## tetragonal Ca$_4$Sb$_2$Te (space group I$\bar{4}$2d, no. 122)
r²SCAN results
formation enthalpy: -1.4 eV/atom

## Ti8C2N3 (space group C2/m)
PET-OMat-S (machine-learned potential) results
formation enthalpy: -1.2 eV/atom

## triclinic ordered LuI$_{0.5}$Cl$_{0.5}$Br$_2$ (space group P1, no. 1)
HSE06+D3(BJ) results
formation enthalpy: -2.2 eV/atom

## tetragonal Hf$_2$Zr$_8$CuAu (space group I4/mmm, no. 139)
SevenNet-0 (machine-learned potential) results
formation enthalpy: -0.1 eV/atom

## trigonal Sr$_3$Ga$_3$Si$_2$SbO$_{14}$ (space group P321, no. 150)
SevenNet-0 (machine-learned potential) results
formation enthalpy: -2.5 eV/atom

## tetragonal ordered ZrW$_{0.5}$Mo$_{0.5}$ (space group P4mm, no. 99)
PBEsol results
formation enthalpy: 0.0 eV/atom

## monoclinic Ca$_5$Rh$_2$ (space group C2/m, no. 12)
r²SCAN results
formation enthalpy: -0.3 eV/atom

## Rb2LiNF6 (space group Fm-3m)
PET-MAD-S 1.6 (machine-learned potential) results
formation enthalpy: -1.7 eV/atom

## monoclinic RbCoIrCl$_6$ (space group C2, no. 5)
r2SCAN+U+rVV10 results
formation enthalpy: -1.1 eV/atom

## monoclinic Ni$_4$AlSi (space group C2/m, no. 12)
r²SCAN results
formation enthalpy: -0.4 eV/atom

## Mg2FeSbO6 (space group R3)
r2SCAN+U results
formation enthalpy: -2.3 eV/atom

## tetragonal YSc$_{15}$Zr$_4$ (space group P4/mmm, no. 123)
r²SCAN results
formation enthalpy: 0.1 eV/atom

## zinc-blende CuCl (space group F-43m)
r²SCAN results
formation enthalpy: -0.6 eV/atom
experiment: formation enthalpy -134.7 kJ/mol (zincblende, 298 K)

## Pb7CuGa16Te16Se16 (space group C2)
PBEsol results
formation enthalpy: -0.4 eV/atom

## monoclinic MgV$_2$S$_2$O$_4$ (space group C2/m, no. 12)
r²SCAN results
formation enthalpy: -2.1 eV/atom

## tetragonal PdPt$_4$Ag (space group P4/mmm, no. 123)
r²SCAN results
formation enthalpy: 0.0 eV/atom

## chalcopyrite CuInS2 (space group I-42d)
AM05 results
remark: doubtful: it includes the strain energy of another functional's geometry
formation enthalpy: -0.5 eV/atom
experiment: formation enthalpy -222 kJ/mol (from 902 to 1,110 K, by Knudsen-cell mass spectrometry)

## tetragonal Zr$_4$O$_5$N$_2$ (space group I4cm, no. 108), ISPIN = 1
r2SCAN+rVV10 results
formation enthalpy: -3.1 eV/atom

## rhombohedral MgPb$_3$Se$_3$Te (space group R3m, no. 160)
HSE06 results
formation enthalpy: -0.6 eV/atom

## orthorhombic Ta$_3$Au (space group Cmmm, no. 65)
PET-OMat-S (machine-learned potential) results
formation enthalpy: -0.1 eV/atom

## rhombohedral Sr$_2$ThSi$_2$O$_8$ (space group R$\bar{3}$m, no. 166)
r2SCAN+rVV10 results
formation enthalpy: -3.5 eV/atom

## AlNbRu2Co2 (space group Imm2)
PBEsol results
formation enthalpy: -0.1 eV/atom

## trigonal Y$_4$Bi$_2$S$_9$ (space group P$\bar{3}$c1, no. 165)
r2SCAN+rVV10 results
formation enthalpy: -1.7 eV/atom

## monoclinic Au$_2$CdTe$_2$ (space group P2$_1$/m, no. 11)
PET-OMat-S (machine-learned potential) results
formation enthalpy: -0.1 eV/atom